First-principles data

| crystal | space group | system | functional | remark | result | experiment |
|---|---|---|---|---|---|---|
| CaCdF4 | P4/mmm | - | DFT-r2SCAN | - | me* in the ab plane 0.51 m₀; electron mass parallel to the c-axis 0.56 m₀ | - |
| TcCo2In4 | P4/mmm | - | DFT-r2SCAN | - | heat of formation 0.12 eV per atom | - |
| In3GaAl2As6 | #156 | - | SCAN0 | - | theoretical E_gap 1.64 eV | - |
| Ag3NpS4 | #13 | - | DFT-r2SCAN | - | electronic density of states at the Fermi level N(EF) 0.43 per eV per atom | - |
| TlFe2S3 | #11 | - | DFT-r2SCAN | without LO-TO splitting | highest Γ-point phonon frequency 398 cm-1 | - |
| Zr7Pt3 | #186 | - | DFT-r2SCAN | - | heat of formation -0.74 eV per atom | - |
| AGGS (AgGaGeS4) | #82 | no spin | DFT-r2SCAN | - | shear modulus G 18.8 GPa; E 48.8 GPa | - |
| NbV5Ga2 | #55 | - | DFT-r2SCAN | - | Nb 4d partial density of states at the Fermi level per eV per Nb atom 0.37; V 3d partial density of states at the Fermi level per eV per V atom 1.03; Ga 4s partial density of states at the Fermi level per eV per Ga atom 0.008; Ga 4p partial density of states at the Fermi level per eV per Ga atom 0.12 | - |
| Ti5VGa3 | #193 | - | r²SCAN + SOC | - | V orbital moment for magnetization along the c axis -0.023 Bohr magnetons; μ_orb of V (spins ∥ [1 −1 0]) -0.019 Bohr magnetons | - |
| Hf2MoPtSi2 | Pmc21 | (110) surface, 10.1 Å film | DFT-PBEsol | - | surface energy σ 2.64 J m-2 | - |
| NiNb2O6 | P321 | - | r²SCAN+U | - | magnetic moment per atom 0.00 μB/atom | - |
| Sr2MnInSe5 | #36 | - | r²SCAN+rVV10 | - | plasma energy 1.24 eV; √⟨v_F²⟩ 2.41 ×10⁵ m/s; figure of merit ρ0λ 91.3 ×10⁻¹⁶ Ω m²; ħω_p,min 1.05 eV; highest plasma frequency ωp in any direction 1.34 eV; ρ0λ along the best axis 82.4 ×10⁻¹⁶ Ω m² | - |
| CoSCl | #59 | - | r²SCAN+rVV10 | - | n(Co 3d) per atom summed over filled states 7.6; mean energy of the filled cobalt 3d states measured from the valence band edge -1.97 eV; n(S 3p) per atom summed over filled states 4.4; mean energy of the filled sulfur 3p states measured from the valence band edge -4.27 eV; n(Cl 3p) per atom summed over filled states 5.4; mean energy of the filled chlorine 3p states measured from the valence band edge -3.36 eV | - |
| Os2TaAl | #225 | - | Meep, on r²SCAN | - | wire-grid polarizer extinction ratio at 365 nm 53.2 dB; wire-grid polarizer transmittance at 365 nm 48 % | - |
| Mg4W2O9 | #15 | - | r²SCAN+U | - | rms vibrational amplitude of magnesium along a single axis at T = 298 K 0.074 Å; rms vibrational amplitude of tungsten along a single axis at T = 298 K 0.057 Å; rms vibrational amplitude of oxygen along a single axis at T = 298 K 0.075 Å | - |
| AgGaGeSe4 | I-4 | - | DFT-HSE06 | - | theoretical E_gap 2.21 eV | Ag0.5Ga0.5Ge0.5Se2 (alloy, I-42d): band gap = 2.01 eV (UV-Vis diffuse reflectance) |